Simulation summary

C₄S₆ (space group P2₁/c), -1% biaxial strain in the (010) plane by HSE06+D3 => mean atomic volume 20.4 Å^3/atom; vs expt.: unstrained C4S6 (P21/c): volume = 19.62 Å³/atom (293 K, diffraction)
indium telluride In₂Te₅ (space group I4/m), at 600 K by r2SCAN+rVV10 => lattice thermal conductivity along the a axis 1.1 W/m·K, lattice thermal conductivity κl in the b direction 1.1 W/m·K, lattice thermal conductivity along the c axis 1.4 W/m·K
Mg3Rh2Zn4 (space group C2/m) by DFT (r2SCAN) => hyperbolic bandwidth 0.00 eV, average imaginary part of the interband relative permittivity (800–2500 nm) 32
WSeS (space group P-3m1) by hybrid DFT (HSE06) => theoretical VBM–CBM gap 1.35 eV; vs expt.: WSeS (P3m1): optical gap = 1.9 eV (film, 1 layer, 0 K, photoluminescence)
cobalt aluminum oxide Co₂AlO₄ (space group Imma) by r2SCAN+U shifted to the HSE06 gap => direct optical absorption onset E_onset at 1 μm⁻¹ 3.49 eV, theoretical energy difference ΔE (absorption onset minus band gap) 0.25 eV, direct optical absorption onset E_onset at 10 μm⁻¹ 3.65 eV, direct absorption coefficient at 589 nm 0.00 per μm, maximum theoretical PV efficiency for a 0.5-micrometer-thick absorber (direct absorption only) 1.3 %
GeAs (space group R3m), at 300 K by r2SCAN+rVV10 => grain-interior phonon thermal conductivity parallel to a at 100 nm grain size 18 W/m·K, lattice contribution to the thermal conductivity along b within one grain of size 100 nm 18 W/m·K, lattice thermal conductivity κL of an individual 100 nm crystallite along the c axis 0.96 W/m·K
MnFe4Ga (space group P-1) by DFT (r2SCAN) => average Bader charge of Mn 0.30 e, average Bader charge of Fe -0.02 e, average Bader charge of Ga -0.21 e
rubidium magnesium cadmium fluoride Rb₂Mg₃CdF₁₂ (space group R-3m) by DFT (r2SCAN) => electron effective mass in the ab plane 9.7 m_e, me* along c 12 m_e
Ca-Sn-Bi compound Ca₂SnBi₅ (space group Imm2) by r2SCAN+rVV10 => theoretical VBM–CBM gap 0.00 eV
B3N2As (space group I-4m2), at 7.5 GPa by r2SCAN+rVV10 => theoretical direct band gap 1.299 eV
C₈H₆CdCl₂N₄ (space group Cmcm) by r2SCAN+rVV10 => me* along c 1.8 m_e, me* along a 16 m_e, me* along b 31 m_e
Zn₂SnSiAs₄ (space group I-42m) by DFT (r2SCAN) => C11 107 GPa, C12 51.2 GPa, C13 51.0 GPa, C33 107 GPa, C44 53.4 GPa, C66 55.0 GPa
CaAs₂O₆ (space group P-31m), Mo_As by hybrid DFT (HSE06) => (+1/0) donor level above the valence band 2.80 eV, donor ionization energy (+1/0) 2.91 eV, acceptor ionization energy (0/-1) 4.50 eV, (0/-1) acceptor level below the conduction band 1.21 eV
yttrium scandium indium nitride YSc₂InN (space group P4/mmm), -0.75% uniaxial strain along [110] by DFT (LDA) => lowest zone-centre optic mode frequency (negative when imaginary) 113.2 cm^-1
NiAs-type AlAs (space group P63/mmc) by DFT (LDA) => electronic density of states near the Fermi level (within about 0.2 eV) 0.209 states/eV per atom, mean carrier speed at the Fermi energy 6.649 10⁵ m/s
thallium lanthanum promethium sulfide Tl₃La₂PmS₆ (space group C2/m) by r2SCAN+rVV10 => mean atomic volume 28.3 Å^3/atom
CaY₂Te₂Se₂ (space group P2/m) by r2SCAN+rVV10 => square root of the per-axis mean-square displacement (MSD) of Ca at 0 K 0.053 Å, square root of the per-axis mean-square displacement (MSD) of Y at 0 K 0.041 Å, square root of the per-axis mean-square displacement (MSD) of Te at 0 K 0.039 Å, square root of the per-axis mean-square displacement (MSD) of Se at 0 K 0.044 Å
MgZn3Se2Te2 (space group Pmm2) by optPBE-vdW => mean atomic volume 27.7 Å^3/atom
V-Ni-Al compound VNi₄Al (space group C2/m) by DFT (r2SCAN) => bulk modulus B0 210 GPa
Ti2Nb3Ru (space group P63/mmc) by DFT (r2SCAN) => average volume of titanium atoms by Bader partitioning 12.7 Å^3, average volume of niobium atoms by Bader partitioning 19.2 Å^3, average volume of ruthenium atoms by Bader partitioning 23.6 Å^3
Pb₂CdSSe₂ (space group I4mm), +0.8% biaxial strain in the (001) plane by DFT (r2SCAN) => mean atomic volume 26.9 Å^3/atom
PdPtB (space group P212121), (110) surface by DFT (r2SCAN) (remark: on (110), with the saddle 0.59 eV below the gas) => energy barrier for dissociating gaseous H₂ on the surface (r²SCAN) 0 eV
EuIr4B4 (space group P42/n) by DFT (r2SCAN) => electric field gradient Vzz at Eu 11.9 ×10²¹ V/m², Eu quadrupolar asymmetry parameter ηQ 0.01, magnitude of e²qQ/h at the Eu site 259 MHz, position of the highest-frequency peak in the europium NQR spectrum 77.8 MHz, electric field gradient Vzz at B 1.39 ×10²¹ V/m², B quadrupolar asymmetry parameter ηQ 0.68
Nb-Rh-Sn compound Nb₁₂RhSn₃ (space group Pmmm) by DFT (r2SCAN) => Im ε_inter at ħω = 0.5 eV 115, Im ε_inter at ħω = 0.75 eV 73, Im ε_inter at ħω = 1 eV 52, Im ε_inter at ħω = 1.25 eV 47, Im ε_inter at ħω = 1.5 eV 39, Im ε_inter at ħω = 2 eV 29